formula & symmetry & theory & remark & highest-frequency Γ mode without LO–TO splitting [cm^-1] & measured \\
\hline
trigonal Sc6Sn2O & P-3m1 & r2SCAN & without LO-TO splitting & 369 & - \\
caoxite (CaC2O4·3H2O) & - & r2SCAN+rVV10 & without LO-TO splitting & 3609 & - \\
fluorite-type magnesium fluoride & - & PBEsol & without LO-TO splitting & 397 & MgF2 (P42/mnm): highest zone-centre phonon = 515 cm⁻¹ (polarized Raman scattering at room temperature) \\
B-V2O5 & C2/c & r2SCAN & without LO-TO splitting & 966 & V2O5 (Pmmn): highest zone-centre phonon = 992 cm⁻¹ (Raman spectroscopy) \\